Calculated properties

formula; symmetry; system; functional; remark; E_f [eV atom⁻¹]; lab value
C8H8Ag2N4O5S; P-1; -; r2SCAN+rVV10; -; -0.28; -
alabandite (MnS); -; -; DFT (r2SCAN); -; -1.08; formation enthalpy = -48.8 kcal/mol (green, I)
AlSc2Ge2; Immm; -; DFT (r2SCAN); -; -0.72; -
Cu2NaKTe2; P-3m1; -; DFT (PBEsol); -; -0.51; -
GaTiSi; Cmcm; -; hybrid DFT (HSE06); -; -0.54; -
Be4GeSi; Cmmm; -; SCAN; -; 0.58; -
Hg2Mg2S3Se; R3m; -; DFT (r2SCAN); -; -0.90; -
Pt2Ca4N; I4/mmm; -; DFT (r2SCAN); -; -0.83; -
Mn2HfAs2; I4/mmm; -; DFT-LDA; doubtful: it includes the strain energy of another functional's geometry; -0.33; -
Bi2RuHf6; P-62m; -; DFT (r2SCAN); -; -0.32; -
Zn4Ca2Sr; Immm; -; DFT (r2SCAN); -; -0.24; -
Cu3Pt4Ir; I4/mmm; -; DFT (r2SCAN); -; -0.10; -
RhSi; P21/c; -; RPBE; -; -0.78; RhSi (P213): formation enthalpy = -122.17 kJ/mol
AlN; F-43m; -; HSE06+D3; -; -1.57; AlN (P63mc): formation enthalpy = -318 kJ/mol (298 K, Kubaschewski thermochemical tables)
LiMgMnIn13GaAs16; P1; -; r2SCAN+rVV10; -; -0.37; -
K2GeCl6; I4/m; -; r2SCAN+D3(BJ)-ATM; -; -1.66; -
UCuBa2O6; I4/m; -; DFT (r2SCAN); -; -2.83; -
TiN; F-43m; -; DFT (PBEsol); -; -1.58; TiN (cubic, Fm-3m): formation enthalpy = -338.1 kJ/mol (298 K)
SnPd5Se2; I4/mmm; -; r2SCAN+D3(BJ)-ATM; -; -0.43; -
NiAl0.233Ga0.767; Pm-3m; random alloy; DFT (r2SCAN); -; -0.44; -
MnBeO2; I-42d; -; r2SCAN+U; -; -2.45; -
Na2TiPoO6; R3; -; DFT (r2SCAN); -; -1.91; -
Cu8Sc3La; P3m1; -; DFT (r2SCAN); -; -0.18; -
VCeO4Cl; C2/m; -; DFT (r2SCAN); -; -2.88; -